The element Cm has an ionization energy of 5.99 eV. The ionization energy of the Bk atom is 6.20 eV. The element Cf has an ionization energy of 6.28 eV. Tables give the ionization energy of Es as 6.37 eV. What is the ionization energy of No? It is 6.63 eV. Tables give the ionization energy of Lr as 4.96 eV.